Calculated properties

Formula & Symmetry & System & experimental value & Theory & Result \\
\hline
orthorhombic SrCd₃O₄ & #65 & - & - & HSE06 & calculated least direct gap 1.43 eV; calculated band gap with spin-orbit coupling 1.42 eV \\
rhombohedral Ni₂FeNbO₆ & #146 & - & - & HSE06 & calculated least direct gap 3.54 eV \\
RbTaB2O6 & Pmn21 & - & - & HSE06 & calculated least direct gap 5.46 eV; calculated band gap with spin-orbit coupling 5.12 eV; calculated least direct gap with spin-orbit coupling 5.40 eV \\
β-PbF₂ & - & - & band gap 5.84 eV (298 K, reflectance) & BEEF-vdW & calculated least direct gap 4.75 eV \\
Sr4GaNbO8 & P21/c & - & - & HSE06 & calculated least direct gap 4.77 eV; calculated band gap with spin-orbit coupling 4.75 eV \\
monoclinic SrGa₂O₄ & #14 & - & SrGa2O4 (phase not stated): optical gap 4.7 eV (optical absorption) & HSE06 & calculated least direct gap 4.93 eV; calculated band gap with spin-orbit coupling 4.93 eV \\
orthorhombic KAsH₂ & #59 & - & - & HSE06 & calculated least direct gap 2.52 eV; calculated band gap with spin-orbit coupling 2.53 eV \\
orthorhombic ZnGeN₂ & #26 & - & ZnGeN2 (Pna21): band gap 3.4 eV (vapor-liquid-solid grown, photoluminescence) & r²SCAN & calculated least direct gap 1.76 eV \\
RbGaO2 & Pbca & - & - & HSE06 & calculated least direct gap 4.89 eV \\
tetragonal Li₂MgSiTe₄ & #82 & - & - & HSE06+D3 & calculated least direct gap 2.71 eV; calculated band gap with spin-orbit coupling 2.23 eV; density 4.20 g/cm³; energy above competing phases 53 meV/atom \\
triclinic C₁₀H₄CuN₅O₂ & #2 & - & - & r2SCAN+rVV10 & calculated least direct gap 1.05 eV \\
LuSF & R-3m & - & LuSF (hexagonal β, P63/mmc): density 6.73 g/cm³ (X-ray density) & HSE06 & calculated least direct gap 4.35 eV; density 6.74 g/cm³; energy above competing phases 22 meV/atom \\
monoclinic TlPb₂Cl₅ & #14 & - & - & HSE06 & calculated least direct gap 4.18 eV; calculated band gap with spin-orbit coupling 3.68 eV; calculated least direct gap with spin-orbit coupling 3.68 eV \\
rhombohedral RbNpPo₂ & #166 & - & - & HSE06 & calculated least direct gap 1.63 eV \\
trigonal PbThI₆ & #163 & - & - & HSE06 & calculated least direct gap 3.21 eV; calculated band gap with spin-orbit coupling 2.37 eV; calculated least direct gap with spin-orbit coupling 2.52 eV \\
trigonal GeSi & #164 & - & - & r²SCAN & calculated least direct gap 0.42 eV \\
Tl2TcBr5Cl & I4mm & - & - & HSE06 & calculated least direct gap 2.45 eV \\
orthorhombic Fr₄AgBr₃ & #65 & - & - & r2SCAN+rVV10 & calculated least direct gap 2.38 eV; calculated band gap with spin-orbit coupling 2.05 eV; calculated least direct gap with spin-orbit coupling 2.35 eV \\
C10H8BrNO2 & P-1 & - & - & HSE06 & calculated least direct gap 3.78 eV; calculated band gap with spin-orbit coupling 3.78 eV \\
triclinic C₂₈H₂₈Br₂Cd₂N₄O₁₀ & #2 & - & - & r2SCAN+rVV10 & calculated least direct gap 3.10 eV \\
monoclinic Sr₂Sb₂O₂S₃ & #12 & - & Sr2Sb2O2S3 (P21/c): band gap 2.44 eV (powder, diffuse reflectance) & GW (G0W0@r2SCAN) & calculated least direct gap 2.04 eV; quasiparticle weight at valence top 0.77; quasiparticle weight at conduction bottom 0.79; calculated band gap with spin-orbit coupling 1.88 eV; calculated least direct gap with spin-orbit coupling 1.99 eV \\
triclinic CsLiPb₂Cl₆ & #1 & - & - & r2SCAN+rVV10 & calculated least direct gap 3.46 eV; calculated band gap with spin-orbit coupling 2.36 eV \\
orthorhombic Pb₂HgF₆ & #71 & - & - & HSE06 & calculated least direct gap 4.43 eV; calculated band gap with spin-orbit coupling 4.08 eV; calculated least direct gap with spin-orbit coupling 4.35 eV \\
Cr3(P2O7)2 & P21/c & - & - & HSE06 & calculated least direct gap 0.46 eV \\
CuAlSnS4 & Imma & - & - & HSE06 & calculated least direct gap 1.52 eV; calculated band gap with spin-orbit coupling 1.46 eV; calculated least direct gap with spin-orbit coupling 1.52 eV \\
hexagonal Cs₃TeSe & #174 & - & - & HSE06 & calculated least direct gap 2.24 eV; calculated band gap with spin-orbit coupling 1.90 eV; calculated least direct gap with spin-orbit coupling 2.08 eV \\
CdIn2SnBr6 & P4mm & - & - & HSE06 & calculated least direct gap 2.58 eV; calculated band gap with spin-orbit coupling 1.63 eV; calculated least direct gap with spin-orbit coupling 2.51 eV \\
triclinic Ce(H₂PO₂)₃·H₂O & #2 & - & - & r2SCAN+rVV10 & calculated least direct gap 1.07 eV \\
orthorhombic YP₃O₉ & #20 & - & - & HSE06 & calculated least direct gap 7.61 eV; calculated band gap with spin-orbit coupling 7.61 eV \\
orthorhombic TaC₂H₆TeCl₅ & #36 & - & - & HSE06 & calculated least direct gap 2.71 eV; calculated band gap with spin-orbit coupling 2.60 eV; calculated least direct gap with spin-orbit coupling 2.60 eV \\
tetragonal Na₃MoO₄Cl & #129 & at the r2SCAN geometry & - & PBE0 & calculated least direct gap 6.69 eV \\
Ag2CdSiSe2S2 & Fmm2 & - & - & HSE06 & calculated least direct gap 1.72 eV; calculated band gap with spin-orbit coupling 1.54 eV \\